The electron affinity of cerium (Ce) is 58 kJ/mol. The electron affinity of praseodymium (Pr) is 11 kJ/mol. The electron affinity of the neodymium (Nd) atom is 9.4 kJ/mol. Europium (Eu) has an electron affinity of 11 kJ/mol. In the gas phase, gadolinium (Gd) has an electron affinity of 20 kJ/mol as a free atom. In the gas phase, terbium (Tb) has an electron affinity of 13 kJ/mol as a free atom. Dysprosium (Dy) has an electron affinity of 1.5 kJ/mol. What is the electron affinity of ytterbium (Yb)? It is zero or negative, since the atom doesn't bind an extra electron. The element lutetium (Lu) has an electron affinity of 23 kJ/mol. Tables give the electron affinity of hafnium (Hf) as 17 kJ/mol.